Simulation summary

formula, space group, theory, result, measured
SrAgBi, "P-6m2, #187", WC, atomic volume 30.1 A^3/atom, SrAgBi (P63/mmc): volume = 29.10 Å³/atom (diffraction)
MnPtTe, "R3m, #160", SevenNet-0 (machine-learned potential), GH 4.93 GPa; Hill Young's modulus EH 14.55 GPa; C11 102.9 GPa; C12 93.35 GPa; C13 94.64 GPa; C33 101.9 GPa, -
Tl4HgF4, "I4/m, #87", r2SCAN+rVV10, energy separation between the two highest valence bands 0.91 eV, -
Ca2B6O11, "P21/c, #14", r²SCAN, effective mass of electrons 0.68 m_0, -